Simulation summary

orthorhombic ScSO in No. 64 | PET-MAD-S 1.6+D3(BJ) (machine-learned potential) | B0 122 GPa
EuGe2-type CaSi2 | r²SCAN+SOC (remark: The undoped crystal's own electrons and holes change the coefficient by 10 μV/K or more up to 10²¹ per cm³ at 300 K, up to 10²¹ at 600 K and up to 10²¹ at 900 K, and the second set's often at heavier doping and lower temperature too. Those values, of which some even have their sign reversed, hang on the overlap, and on giving electrons and holes the same relaxation time. r2SCAN can close a real gap) | Seebeck coefficient along a at zero doping and T = 300 K -15 μV/K | Seebeck coefficient along a at zero doping and T = 600 K -30 μV/K | Seebeck coefficient along a at zero doping and T = 900 K -43 μV/K | thermoelectric power of the undoped crystal parallel to the c axis at 300 K 6 μV/K | thermoelectric power of the undoped crystal parallel to the c axis at 600 K 7 μV/K | thermoelectric power of the undoped crystal parallel to the c axis at 900 K 12 μV/K
NaNbS2 in P63/mmc, carriers: electrons | a model fitted to full electron-phonon transport (PBEsol, on bands fitted to HSE06's) | peak directionally averaged thermoelectric power factor for electrons, predicted by a model fit to full matrix elements 33 μW/(cm K²)
Mo4W5 in P-3m1, +3% shear strain between [1-100] and [0001] | EAM (force field) | lowest q = 0 optical phonon frequency ν_opt (minus sign if imaginary) 113.2 cm-1
TiNbVW in F-43m | DFT (r2SCAN) | electronic density of states at the Fermi level N(EF) 0.87 per eV per atom
rhombohedral intermetallic Mg5Rh2 in No. 166 | DFT (r2SCAN) | reflectance dip wavelength 480 nm | dip reflectivity R_dip 48 %
trigonal barium zinc ruthenium oxide (Ba3ZnRu2O9) in No. 164, T = 300 K | DFT (r2SCAN) | a-axis κph within one 100 nm crystallite 3.4 W/m·K | lattice contribution to the thermal conductivity along b within one grain of size 100 nm 3.4 W/m·K | single-grain lattice thermal conductivity κl (c axis, 100 nm grain) 3.0 W/m·K
monoclinic intermetallic CrAu4 in No. 12 | optB88-vdW | density of states within about 0.4 eV of the Fermi energy 0.465 states/eV per atom | largest local spin magnetic moment μ_spin 3.539 μ_B; vs experiment: CrAu4 (Au4X structure, I4/m): ordered moment 3.2 μB (for Cr, literature magnetic measurement)
orthorhombic actinium germanide (AcGe2) in No. 65 | DFT (r2SCAN) | formation enthalpy -0.66 eV atom⁻¹
monoclinic cadmium plutonium oxide (CdPu2O8) in No. 12 | hybrid DFT (HSE06) | calculated E_gap 2.51 eV
MgAl2GeN4 in I-42m | DFT (r2SCAN) | hole Fröhlich mass 2.7 mₑ | electron effective mass in the Fröhlich model 0.35 mₑ
hexagonal yttrium iridium phosphide (Y5Ir19P12) in No. 189 | DFT (r2SCAN) | ρλ figure of merit along the worst transport axis 152 ×10⁻¹⁶ Ω m²
tetragonal intermetallic Ti4VGa5 in No. 123 | DFT (r2SCAN) | minimum vanadium–gallium bond distance d_min 2.74 Å | smallest gallium–gallium separation d_min 2.77 Å | smallest titanium–titanium separation d_min 2.77 Å
monoclinic lanthanum palladium oxide (La5Pd2O12) in No. 12 | DFT (r2SCAN) | root-mean-square displacement of La along one axis at 298 K 0.070 Å | root-mean-square displacement of Pd along one axis at 298 K 0.060 Å | root-mean-square displacement of O along one axis at 298 K 0.083 Å
chalcopyrite BeSiN2 in No. 122, Si-on-Be antisite defect, in the growth regime where the defect forms most readily | r²SCAN with HSE06 band edges (remark: further charges may be stable) | defect formation energy at mid-gap -0.34 eV
C13H10ClN3OS in P-1 | r²SCAN+rVV10 | Vzz(O) -15.2 ×10²¹ V/m² | EFG asymmetry parameter η at the O site 0.08 | O quadrupolar coupling constant CQ (absolute value) 9.43 MHz | highest NQR transition frequency for O 2.82 MHz | Vzz(S) 20.0 ×10²¹ V/m² | EFG asymmetry parameter η at the S site 0.92